Computed values

At the r²SCAN-L level, 1T-ZrS2 (P-3m1) (remark: without LO-TO splitting) shows an ω<sub>max</sub>(Γ) of 324 cm-1. As measured, it has a highest zone-centre phonon of 335 cm⁻¹ (Raman at room temperature).